First-principles data

CoPt₃ (C2/m) by r²SCAN => volume per atom 14.5 Å³ per atom; vs experiment: CoPt3 (Pm-3m): volume 14.06 Å³/atom (diffraction)
L12 TiPt₃ by r²SCAN => volume per atom 15.1 Å³ per atom; vs experiment: volume 14.80 Å³/atom (diffraction)